First-principles data

CoPtSi [#216] by DFT (LDA) -> enthalpy of formation -0.58 eV/atom
CuAgP2N4 [#82], superlattice with a 1 + 1 repeat by DFT (LDA) (remark: doubtful: it includes the strain energy of another functional's geometry) -> enthalpy of formation -0.49 eV/atom
WO(P2O7) [#14] by DFT-r2SCAN -> enthalpy of formation -2.24 eV/atom
PbCdBr2I2 [#12] by rVV10 -> enthalpy of formation -1.04 eV/atom
CsZnBiF6 [#149] by AM05 -> enthalpy of formation -2.41 eV/atom
Y2ScGaN4 [#65] by DFT (LDA) -> enthalpy of formation -1.54 eV/atom
SrCaPd [#62] by DFT-r2SCAN -> enthalpy of formation -0.42 eV/atom
silver indium ditelluride [#156] by MACE-MPA-0 (machine-learned potential) -> enthalpy of formation -0.27 eV/atom [experiment: AgInTe2 (I-42d): formation enthalpy -115 kJ/mol (at 298 K, by electromotive force measurements)]